Calculated properties

When ZrTi15Sn8O48 [C2] is calculated with r²SCANh, the mean atomic volume is 11 Å3/atom.
In the lab, Ba2EuSbO6 (Fm-3m) shows a volume of 15.29 Å³/atom (diffraction). When double perovskite Ba2EuSbO6 is calculated with PBE, the mean atomic volume is 16 Å3/atom.
When Sc3RuGe3 [C2/m] is calculated with r2SCAN, the mean atomic volume is 18 Å3/atom.
When B2AsSb [R3m] (-1.5% [1-100] uniaxial strain) is calculated with PBEsol, the mean atomic volume is 16 Å3/atom.
We ran r2SCAN on KIrGe [P4/nmm] and found that its mean atomic volume is 24 Å3/atom.
When Sc2Sn2O7 [C2/m] is calculated with rigid-ion Morse (force field), the mean atomic volume is 14 Å3/atom.
We ran r²SCAN-L on VAu4 [I4/mmm] (-3% biaxial strain in the (001) plane) and found that its mean atomic volume is 17 Å3/atom.
When Bi2AsSe2 [C2/m] (at p = 4 GPa) is calculated with PET-OMAD-S+D3(BJ) (machine-learned potential), the mean atomic volume is 23 Å3/atom.
We ran GAM on La2Mo2C3 [C2/m] and found that its mean atomic volume is 17 Å3/atom.
In the lab, Hg2GeSe4 (I-4) shows a volume of 25.87 Å³/atom (150 K, diffraction). We ran r²SCAN+rVV10 on Hg2GeSe4 [I-4] and found that its mean atomic volume is 26 Å3/atom.
We ran r2SCAN on BSi2As [I-42d] ((001) plane strained biaxially by +0.75%) and found that its mean atomic volume is 16 Å3/atom.
We ran r2SCAN on Pt3In4 [R-3m] and found that its mean atomic volume is 21 Å3/atom.
We ran vdW-DF2 on TaGaOCl4 [C2] and found that its mean atomic volume is 25 Å3/atom.
We ran PBEsol on ordered Ge0.5Si0.5O2 [I-4] and found that its mean atomic volume is 15 Å3/atom.
When Mo3Ni20B6 [Imm2] is calculated with r2SCAN, the mean atomic volume is 10 Å3/atom.
In the lab, CuGaSe2 (I-42d) shows a volume of 21.76 Å³/atom (293 K, diffraction). When chalcopyrite CuGaSe2 is calculated with OFR2, the mean atomic volume is 21 Å3/atom.